DFT results

NaScSn [Pnma]
functional: r2SCAN
formation enthalpy: -0.40 eV atom⁻¹

orthorhombic AlKSi3O8 [Pna2_1]
functional: r2SCAN0
formation enthalpy: -3.10 eV atom⁻¹
measured: AlKSi3O8 (high sanidine, C2/m): formation enthalpy = -3959.6 kJ/mol (298.15 K)

orthorhombic copper germanide
functional: PBE
formation enthalpy: 0.00 eV atom⁻¹

hexagonal NiCoMn2Ge2 [P-6m2]
functional: r2SCAN
formation enthalpy: -0.25 eV atom⁻¹

Ga2Bi2Te3 [R-3m]
functional: PBE+D3(BJ)
formation enthalpy: -0.14 eV atom⁻¹

trigonal Mg2CaAs2 [P-3m1]
functional: HSE06
formation enthalpy: -1.07 eV atom⁻¹

orthorhombic TlMgCl3 (thallium magnesium chloride) [Cmcm]
functional: r2SCAN+rVV10
formation enthalpy: -1.84 eV atom⁻¹

TiTaAl2 [Pmmm]
functional: r2SCAN
formation enthalpy: -0.37 eV atom⁻¹

MnFeP2O7 [Pc]
functional: r2SCAN+U
formation enthalpy: -2.27 eV atom⁻¹

tetragonal YbRbBr3 [P4/mbm]
functional: r2SCAN+rVV10
formation enthalpy: -2.12 eV atom⁻¹

monoclinic Pd2AsSe3 [P2_1]
functional: r2SCAN+rVV10
formation enthalpy: -0.34 eV atom⁻¹

monoclinic CrCsF3 [C2/c]
functional: r2SCAN+U
formation enthalpy: -2.82 eV atom⁻¹

hexagonal Co3Re2Si [P6_3/mmc]
functional: r2SCAN
formation enthalpy: -0.18 eV atom⁻¹

TiCrC2 [R-3m]
functional: PET-OMat-S (machine-learned potential)
formation enthalpy: -0.37 eV atom⁻¹

tetragonal WSeO6 [P4mm]
functional: r2SCAN
formation enthalpy: -1.17 eV atom⁻¹

trigonal Re2Nb [P-3m1]
functional: PBEsol
formation enthalpy: -0.02 eV atom⁻¹

MgSiP2 [P-4m2]
functional: r2SCAN
formation enthalpy: -0.43 eV atom⁻¹

cubic Fe4EuP12 [Im-3]
functional: r2SCAN
formation enthalpy: -0.52 eV atom⁻¹

orthorhombic CoTa2B5 [Cmcm]
functional: r2SCAN
formation enthalpy: -0.59 eV atom⁻¹

cubic BiPd2Ac [Fm-3m]
functional: r2SCAN
formation enthalpy: -0.69 eV atom⁻¹

CsCl-type rubidium fluoride
functional: PBE
formation enthalpy: -2.55 eV atom⁻¹
measured: RbF (Fm-3m): formation enthalpy = -2.89 eV/atom (298 K, thermochemical tables)

Na2Ca(CO3)2 [P1]
functional: r2SCAN
formation enthalpy: -2.10 eV atom⁻¹

orthorhombic Na4AsH [Cmc2_1]
functional: r2SCAN
formation enthalpy: -0.43 eV atom⁻¹

orthorhombic Si2GeSn [Fmm2]
functional: PBE
formation enthalpy: 0.20 eV atom⁻¹

tetragonal PbSbO2Cl [I4mm]
functional: rev-vdW-DF2
formation enthalpy: -1.38 eV atom⁻¹

orthorhombic PdTeS [Pca2_1]
functional: PBEsol
formation enthalpy: -0.28 eV atom⁻¹

hexagonal Be2ThH2 [P6/mmm]
functional: r2SCAN
formation enthalpy: -0.29 eV atom⁻¹

hexagonal RhZr2 [P6_222]
functional: r2SCAN
formation enthalpy: -0.58 eV atom⁻¹

PoTe2 [P-3m1]
functional: r2SCAN+rVV10
formation enthalpy: -0.02 eV atom⁻¹

orthorhombic Gd2Si2B3 [Immm]
functional: PBE
formation enthalpy: -0.57 eV atom⁻¹

tetragonal VNa2RbO4 [I-42m]
functional: r2SCAN
formation enthalpy: -2.35 eV atom⁻¹

monoclinic NaAs4O6Cl [C2/m]
functional: r2SCAN+rVV10
formation enthalpy: -1.41 eV atom⁻¹